Computed values

At the r2SCAN meta-GGA level, double perovskite Ba₂CaTeO₆ shows an ε_elec from r2SCAN of 3.68. At the r2SCAN+rVV10 level, Ba3Hg2Sb4 in C2/m shows an average volume per atom of 34 Å³ per atom. At the r2SCAN+D4 level, Ge4H9Br7 in P1 shows a theoretical density of 3.11 g/cc. At the r2SCAN meta-GGA level, tetragonal EuThB₄C₄ in P4/m shows an average volume per atom of 11 Å³ per atom. According to GGA-PBEsol, rhombohedral MgHgSeTe in R3m (remark: without LO-TO splitting) has a highest Γ-point phonon frequency of 248 cm-1. According to r2SCANh, Sr2GaTaO6 in I4/m has a formation energy from the elements of -3.1 eV atom⁻¹. At the DFT-LDA level, the (112̄0) face of rhombohedral MnCoS₂ in R3̄m (5.3 Å thick film) shows a magnetization M of 1.0 μ_B/atom. According to r2SCAN meta-GGA, rhombohedral BaHfF₆ in R3̄ has an average volume per atom of 15 Å³ per atom. According to r2SCAN meta-GGA, tetragonal RbBF₄ in I4̄2m has an occupied Rb p-band center of -6.01 eV. According to GGA-PBEsol, cubic LiPdAl₂ in Fm3̄m has a square-wire resistivity ρ (w = 8 nm, T = 300 K) of 15.3 μΩ cm. At the PET-OMAD-S (machine-learned potential) level, beta-tridymite SiO₂ in P6₃/mmc (+0.8% uniaxial deformation along [0001]) shows an elastic strain energy of 0.672 meV per atom and a uniaxial stress (tension positive) of 1.576 GPa. At the derived from the RPA on formation and cohesion (on PBEsol's orbitals) level, tetragonal Cu₃AsS₄ shows a RPA formation energy per S atom of -0.53 eV. Experiment gives LiF (Fm-3m) at ambient pressure a volume of 8.17 Å³/atom (diffraction). According to PBE+D3(BJ), LiF (under 3 GPa) has an average volume per atom of 8 Å³ per atom. According to GGA-PBE, hexagonal HfCuGa in P6̄m2 has a theoretical density of 10.49 g/cc, a decomposition energy (negative if stable) of -39 meV per atom, a cohesive energy Ec of 4.58 eV atom⁻¹ and a N(EF) of 0.28 per eV per atom. According to r2SCAN+rVV10, the (001) face of tetragonal CuAlSiTe₄ in I4̄ (against: TiO2) has a semilocal ionisation potential IP = E_vac − EV of 4.66 eV and a CBM depth below vacuum (semi-local functional) of 3.97 eV. At the r2SCAN+D4 level, 1T-Sc₂CCl₂ in P3̄m1 shows a magnetization M of 0.0 μ_B/atom. At the HSE06 hybrid DFT level, KF·2H2O in Pmc21 shows a theoretical minimum direct band gap of 7.48 eV. At the DFT-LDA level, an atomically thin sheet of rhombohedral Bi₂Te₃ in R3̄m (layer number N = 1) shows a cleavage energy of 0.4 J/m2. At the r2SCAN+rVV10, from the optical spectrum level, monoclinic BaPt₂Bi₂ in P2₁/m shows a conduction-electron plasma energy of 3.76 eV. At the HSE06 hybrid DFT level, rhombohedral NaPS₃ in R3̄ shows a magnetization M of 0.0 μ_B/atom. Measurements on unstrained LuH2 (Fm-3m) find a highest zone-centre phonon of 1200 cm⁻¹ (powder, Raman spectroscopy). According to GGA-PBEsol, cubic LuH₂ ((001)-plane biaxial strain: +2.25%) (remark: without LO-TO splitting) has a highest Γ-point phonon frequency of 1179 cm-1. According to GGA-PBEsol, trigonal ScGaAlN₃ in P3m1 has a theoretical density of 5.266 g/cc, a mean nearest-neighbour distance of 2.106 angstrom, a unit-cell parameter a of 3.023 angstrom, a cell parameter along the c axis of 7.320 angstrom and an average distance from the Ga site to its 6 nearest neighbors of 2.126 angstrom. According to r2SCAN meta-GGA, Ba2RhO4 in I4/mmm (remark: the magnetic order is undecided) has a magnetization M of 0.2 μ_B/atom. At the r2SCAN+rVV10 with independent particles and HSE06's gap, at long wavelengths level, rhombohedral InGa₃Se₄ in R3m (gap: HSE06, wavelength: 589, thickness: 500) shows an index of refraction n(λ → ∞) at the independent-particle level of 2.71 and an IPA birefringence Δn(0) in the static limit of 0.006.